- ZnMn4S5 in I-4m2, no. 119: DFT-r2SCAN mean atomic volume 20.9 Å3/atom
- Y5SnSe4 in I4/m, no. 87: r2SCAN+rVV10 shear modulus 43.7 GPa, tensile modulus 110 GPa, Poisson's ratio 0.26, theoretical density 5.85 g/cm³, bulk modulus 77.9 GPa, universal anisotropy factor AU 1.8
- RbAg2ThCl8 in P-1, no. 2: r2SCAN+rVV10 electron effective mass at 2° from the a axis 0.81 m_0, electron mass 17° off the [111] direction 19 m_0
- RuAgO3 in Pmmm, no. 47, O_i⁰ center, 30-atom cell, from the pure elements: DFT-PBEsol defect formation energy 1.33 eV
- orthorhombic BaTiO3 (100) deposited on MgS (100): r2SCAN+rVV10 work of separation 0.796 J m⁻², minimum distance across the interface d_min 2.09 angstrom, potential step due to the interface dipole -0.263 eV
- Be2GeSiN4 in Pc: TASK calculated band gap 5.90 eV
- SrPdP2O7 in Imma, no. 74: DFT-HSE06 calculated direct gap Eg^dir 2.54 eV, calculated energy gap including spin-orbit interaction 2.54 eV
- NiC2N2S2 in C2/m, no. 12: DFT-HSE06 net magnetic moment μ 0.29 μB/atom
- SrLaCuSe3 in Pnma, no. 62: HSE06 with spin-orbit coupling where it matters, averaged at 300 K, over all directions average hole effective mass (HSE06) 0.97 m_0
- PrPO4 in P21/c, at 300 K: DFT-r2SCAN κph 3.8 W/m-K, isotopically pure lattice thermal conductivity 3.8 W/m-K, lattice thermal conductivity at a grain size of 100 nm 2.8 W/m-K, phonon thermal diffusivity 1.7 mm²/s, volumetric specific heat at constant volume 2.23 MJ/(m³ K), heat-capacity-weighted relative anharmonic linewidth (% of phonon frequency) 1.7; vs lab value: thermal conductivity = 3.4 W/(m K) (polycrystal, 323 K)
- Ag3H2F in I4/mmm, no. 139: vdW-DF mean atomic volume 14.4 Å3/atom
- Sc9Ni5Ge8 in Immm, no. 71, (015) surface plane, no spin: DFT-r2SCAN γ_surf 1.56 J m⁻²
- FePt (100) deposited on Sb2Te3 (0001): r2SCAN+rVV10 (remark: this method failed a lab check: work of separation) work of separation 1.76 J m⁻²
- Tl2MnCl5 in Cm: DFT-HSE06 calculated direct gap Eg^dir 2.25 eV, calculated energy gap including spin-orbit interaction 1.91 eV
- Hf6ZnAg5 in Cmm2, no. 35: DFT-r2SCAN mean atomic volume 19.1 Å3/atom
- Sr2MnN2 in C2/m, no. 12: DFT-r2SCAN T_ord (mean field) 930 K, paramagnetic Curie–Weiss temperature -962 K